Simulation summary

At the r2SCAN level, BaCuO2 in P4/mmm shows an energy above hull of 66 meV/atom, a cohesive energy of 4.70 eV/atom, a states at Fermi level of 0.09 per eV per atom, an unenhanced Sommerfeld coefficient of 0.84 mJ/(mol K²) and a density of 6.41 g/cm³.
At the PBEsol level, intermetallic WMo₂ in Fmmm, No. 69 shows a lowest optical phonon at the zone centre (negative if imaginary) of 132.9 cm⁻¹, a mean linear thermal expansion coefficient at 300 K of 4.834 10⁻⁶/K, a mean Grüneisen parameter at 300 K of 1.682, a heat capacity at constant pressure at 300 K of 71.61 J/(mol K) and an entropy at 298.15 K of 89.73 J/(mol K).
At the r²SCAN+rVV10 level, RhGeTe3 in R-3 shows a vibrational entropy (50 K) of 26.5 J/(mol K), a vibrational entropy (100 K) of 73.5 J/(mol K), a vibrational entropy (200 K) of 144.0 J/(mol K), a vibrational entropy (298 K) of 190.5 J/(mol K), a vibrational entropy (600 K) of 275.5 J/(mol K) and a vibrational entropy (1000 K) of 338.5 J/(mol K).
According to r2SCAN, Na2Se2O7 in P-1 has a vibrational entropy (50 K) of 28 J/(mol K), a vibrational entropy (100 K) of 81 J/(mol K), a vibrational entropy (200 K) of 179 J/(mol K), a vibrational entropy (298 K) of 255 J/(mol K), a vibrational entropy (600 K) of 416 J/(mol K) and a vibrational entropy (1000 K) of 548 J/(mol K).
At the r2SCAN level, ScTi4N6 in Cmcm shows an energy above hull of 5 meV/atom, a cohesive energy of 6.52 eV/atom, a states at Fermi level of 0.15 per eV per atom, an unenhanced Sommerfeld coefficient of 4.0 mJ/(mol K²) and a density of 4.80 g/cm³.
At the a learned potential, harmonic, at constant volume, without any electrons' part, on a structure that the potential relaxed and DFT didn't level, strontium tantalum oxide (SrTa₄O₁₁) in P6₃22, No. 182 shows a harmonic heat capacity at 298 K by a learned potential of 298 J/(mol K).
At the r2SCAN level, vanadium antimonide (V₃Sb₂) in C2/m, No. 12 shows an isochoric heat capacity (50 K) of 30.0 J/(mol K), an isochoric heat capacity (100 K) of 74.5 J/(mol K), an isochoric heat capacity (200 K) of 108.0 J/(mol K), an isochoric heat capacity (298 K) of 116.5 J/(mol K), an isochoric heat capacity (600 K) of 122.5 J/(mol K) and an isochoric heat capacity (1000 K) of 124.0 J/(mol K).
According to a learned potential, harmonic, at constant volume, without any electrons' part, on a structure that the potential relaxed and DFT didn't, zinc-blende aluminum antimonide (AlSb) has a harmonic heat capacity at 298 K by a learned potential of 45.2 J/(mol K). Experimentally, it has a heat capacity of 10.92 cal/(mol K) (273.15 K).
At the r2SCAN level, lanthanum nickel platinum silicide (La₂NiPt₃Si₄) in P4̄m2, No. 115 shows an energy above hull of 0.0 meV/atom, a cohesive energy of 5.92 eV/atom, a states at Fermi level of 0.54 per eV per atom, an unenhanced Sommerfeld coefficient of 12.6 mJ/(mol K²), a density of 9.61 g/cm³ and a formation energy with spin-orbit coupling of -1.089 eV/atom.
At the r2SCAN level, copper zinc oxide (Cu₂ZnO₃) in Pmmn, No. 59 shows a vibrational entropy (50 K) of 10.2 J/(mol K), a vibrational entropy (100 K) of 36.0 J/(mol K), a vibrational entropy (200 K) of 90.6 J/(mol K), a vibrational entropy (298 K) of 135.0 J/(mol K), a vibrational entropy (600 K) of 228.6 J/(mol K) and a vibrational entropy (1000 K) of 303.0 J/(mol K).
At the PBEsol+DMFT level, Mg₂Ti₄CN in P3̄m1, No. 164 shows an electronic heat capacity coefficient γ of 16.704 mJ/(mol K²).
According to PBEsol+DMFT at 600 K with a fixed double counting, paramagnetic, yttrium cobalt germanide (YCoGe) in Pnma, No. 62 has a paramagnet's gap by DMFT of 0.0 eV, a mass enhancement by DMFT of 1.40, an electronic heat capacity coefficient γ by DMFT, per formula unit of 6.8 mJ/(mol K²), a largest instantaneous local moment along one axis by DMFT of 1.47 μB and a paramagnet's largest lasting local moment along one axis by DMFT of 0.30 μB. Measurements on YCoGe (Pnma) find a band gap of 0 eV (a metal, no gap) and a Sommerfeld coefficient of 6.6 mJ/(mol K²) (below 10 K, from the specific heat, on a single crystal).